PBEsol interface line-up with HSE06 oxide band edges gives TiN gate on 2.8 nm HfO2 over a 0.7 nm SiO2 interlayer (3 O-plane and 4 contact-plane sites vacant, 4 C incorporated in the second plane) a gate effective work function of 4.84 eV. RPBE gives zinc-blende ZnS a volume of 21.0 Å³ per atom. Experimentally, it has a volume of 19.09 Å³/atom (diffraction). DFT-PBE gives MgZnSe2 in P3m1, #156 a volume of 25.3 Å³ per atom. DFT-r2SCAN gives BaCuIrS3 in Cmcm, #63 a theoretical Eg of 0.58 eV. DFT-PBEsol predicts that Ge (at 0.5 GPa) has a Voigt–Reuss–Hill shear modulus of 48.76 GPa, a VRH-averaged elastic modulus E of 118.8 GPa, an elastic constant C11 of 118.0 GPa, an elastic constant C12 of 46.48 GPa, an elastic constant C44 of 60.04 GPa and a VRH Poisson's ratio of 0.218. In the lab, Ge (Fd-3m) at ambient pressure shows a shear modulus of 54.6 GPa, a Young's modulus of 128 GPa, a C12 of 48.26 GPa and a Poisson's ratio of 0.28. In the lab, Ge (cubic, Fd-3m) at ambient pressure shows a C11 of 128.5 GPa (298 K) and a C44 of 67 GPa (single crystal, 298 K, adiabatic). DFT-r2SCAN gives Ag2AlBS4 in I-4 a mass per unit volume of 4.25 g cm⁻³, a decomposition energy (negative if stable) of 27 meV/atom and a crystal binding energy relative to isolated atoms of 4.03 eV atom⁻¹. DFT-r2SCAN gives Hf5Ir3 in P6_3/mcm, #193 a mass per unit volume of 16.23 g cm⁻³, a decomposition energy (negative if stable) of 15 meV/atom, a crystal binding energy relative to isolated atoms of 7.50 eV atom⁻¹ and a total DOS at the Fermi energy of 0.87 per eV per atom. r2SCAN+rVV10 gives BaRuPdSb2 in I-4m2 (no spin) a volume of 24.9 Å³ per atom. DFT-r2SCAN predicts that zinc-blende AgF has a mass per unit volume of 5.51 g cm⁻³ and a crystal binding energy relative to isolated atoms of 2.88 eV atom⁻¹. Experimentally, AgF (Fm-3m) has a density of 7.076 g/cm³ (293 K). Experimentally, AgF (NaCl type, Fm-3m) has a cohesive energy of 135.5 kcal/mol, or 2.938 eV per atom. rVV10 gives GaB3N2P2 in Pmm2, #25 (at 4 GPa) a hole effective mass mh* harmonically averaged over directions of 0.344 m₀. DFT (LDA) gives wurtzite BeO in P63mc a theoretical Eg of 8.07 eV. As measured, it has a band gap of 10.6 eV (wurtzite). DFT-r2SCAN gives YPd2Be2 in I4/mmm, #139 a mass per unit volume of 7.04 g cm⁻³, a crystal binding energy relative to isolated atoms of 4.58 eV atom⁻¹ and a total DOS at the Fermi energy of 0.46 per eV per atom. DFT-r2SCAN gives Co2FeAl in F-43m, #216 an enthalpy of formation of -0.38 eV atom⁻¹. Experimentally, Co2FeAl (alloy, Pm-3m) has a formation enthalpy of -90 kJ/mol, or -0.2332 eV/atom (298 K, high-temperature direct synthesis calorimetry). DFT-PBEsol gives rock-salt CaSe in Fm-3m (at 4 GPa) a CBM effective mass of 0.34 m₀. SCAN gives defect chalcopyrite HgAl2Te4 a theoretical Eg of 1.34 eV. DFT-PBEsol gives Na2HgO2 in I4/mmm, #139 (-4.5% biaxial strain in the (001) plane, other dimensions held) a CBM effective mass of 0.56 m₀.